First-principles data

crystal, symmetry, theory, result, experiment
LiUO5B, P-1, r2SCAN+rVV10, atomic volume 12.9 Å^3/atom, LiUO5B (P21/c): volume = 12.58 Å³/atom (diffraction)
manganomanganic oxide, I41/a, r2SCAN+U, volumetric mass density 4.85 g/cm³; decomposition energy (negative if stable) 14 meV per atom, "Mn3O4 (α, I41/amd): density = 4.72 g/cm³"